When HfPbS3 (Pnma) is measured, the volume is 23.40 Å³/atom (diffraction). HSE06 hybrid DFT gives HfPbS3 in R-3 an atomic volume of 25.1 A^3/atom. HSE06 hybrid DFT predicts that AcCsMo2O7 in P4/mmm has a max abs(m) in Mo atomic spheres of 0.39 μB. Experimentally, TiBr4 (Pa-3) has a formation enthalpy of -616.5 kJ/mol (powder, 298.15 K, calorimetry of the direct reaction of titanium with bromine). MACE-MPA-0 (a learned potential that was trained on PBE), at its own relaxed structure and not DFT's predicts that TiBr4 in Pa-3 has an E_form of -1.23 eV per atom. phonons alone in r2SCAN, at 300 K gives YNi4As2 in P42/mnm a r2SCAN electron mean free path at 300 K of 4.7 nm. r2SCAN meta-GGA predicts that BaSc2(SeO3)4 in P-1 has an ε(0) of 13.0. r2SCAN meta-GGA predicts that the (0001) surface of V4Ga2C3 in P63/mmc (remark: on (0001), next to Ga) has a r2SCAN H2O* dissociation barrier of 0.46 eV, a r2SCAN saddle-point energy for H2O dissociation of -0.01 eV and a r2SCAN dissociative adsorption energy of H2O (adjacent fragments) of -1.03 eV. r2SCAN meta-GGA predicts that IrNi2Zn3Zr3 in P-62m has an ε″ (interband, 3 eV) of 16 and an ε″ (interband, 5 eV) of 7.1. r2SCAN meta-GGA predicts that double perovskite Ba2MoO6Zn has an electron Fröhlich parameter αe of 3.35, an electron polaron binding energy of 228 meV, an effective mass of the electron polaron of 3.4 m₀, a dimensionless Fröhlich hole–phonon coupling constant of 2.90, a hole-polaron binding energy Eb of 196 meV and an effective LO phonon energy ħω_LO of 65 meV. r2SCAN meta-GGA gives Al7GaY12 in I4/mcm a ΔE_hull of 0.0 meV/atom, an energy of cohesion of 4.31 eV per atom and a crystallographic density Dx of 4.17 g/cm3. HSE06 with spin–orbit coupling gives hole carriers in Ir2P2Sr in P3221 a Seebeck coefficient at 600 K and a carrier concentration of 1e+18 cm⁻³ of 49 μV K⁻¹, a Seebeck coefficient at 600 K and a carrier concentration of 1e+19 cm⁻³ of 428 μV K⁻¹, a Seebeck coefficient at 600 K and a carrier concentration of 1e+20 cm⁻³ of 299 μV K⁻¹ and a Seebeck coefficient at 600 K and a carrier concentration of 1e+21 cm⁻³ of 119 μV K⁻¹. r2SCAN+rVV10 gives As3Ba3OTa in Pnma an averaged Ba self-IFC of 72 N/m, an averaged Ta self-IFC of 414 N/m, an averaged As self-IFC of 111 N/m and an averaged O self-IFC of 194 N/m. r2SCAN+rVV10 gives Ga2S2Se in I41md a ΔE_hull of 9 meV/atom, an energy of cohesion of 3.75 eV per atom and a crystallographic density Dx of 3.86 g/cm3. r2SCAN meta-GGA gives the (010) surface of MgHgS2 in Cm (ending in MgHgS2 over MgHgS2) a perpendicular relaxation of the outermost magnesium atoms away from the slab's central plane of -0.45 angstrom. r2SCAN+rVV10 gives C15H17BrN2O4 in P21 a per-atom electron population of the occupied N(2p) states of 3.7, an occupied N 2p band center relative to the valence band maximum of -5.07 eV, a per-atom electron population of the occupied Br(4p) states of 5.1 and an occupied Br 4p band center relative to the valence band maximum of -1.11 eV. r2SCAN meta-GGA predicts that F29O20Pb12Ta9 in I4/m has a me* of 2.60 m₀. r2SCAN meta-GGA predicts that HfTi4Zn5 in P4/mmm has a compression modulus of 118 GPa. Measurements on Sr(NO3)2 (Pa-3) find a bulk modulus of 33.7 GPa (at 293 K). r2SCAN+rVV10 gives Sr(NO3)2 in Pa-3 a compression modulus of 41 GPa. r2SCAN meta-GGA predicts that SrCu7Zn5 in Imm2 has an average Bader volume per Sr atom of 17.4 Å³, an average Bader volume per Cu atom of 14.3 Å³ and an average Bader volume per Zn atom of 14.0 Å³. HSE06 hybrid DFT predicts that a Li atom occupying a Cd lattice site (Li_Cd) in Cd4SSeTe2 in I-42m has a (0/−1) thermodynamic transition level above the valence band edge of 0.07 eV and a (0/−1) thermodynamic transition level below the conduction band edge of 1.31 eV. r2SCAN meta-GGA gives C40 Ge2Ta an optical reflectivity R at 450 nm of 56 %, an optical reflectivity R at 550 nm of 58 %, an optical reflectivity R at 633 nm of 55 % and an optical reflectivity R at 650 nm of 53 %. r2SCAN meta-GGA gives C9HfNaTa7Yb2 in R3m (spin-unpolarized) an atomic volume of 13.4 A^3/atom. r2SCAN meta-GGA gives Ir2NiW in Pmmm an atomic volume of 13.7 A^3/atom. r2SCAN meta-GGA predicts that AsO2Rb in Pbcm (300 K) has a median heat-carrier speed in the least thermally conductive direction of 1.2 km/s and a median lifetime of heat-carrying phonons along the direction of lowest thermal conductivity of 11 ps. r2SCAN+rVV10 predicts that Cs4K2SbAs in P-6m2 has a mh* (ab plane) of 2.3 m₀ and a hole effective mass along c of 2.2 m₀.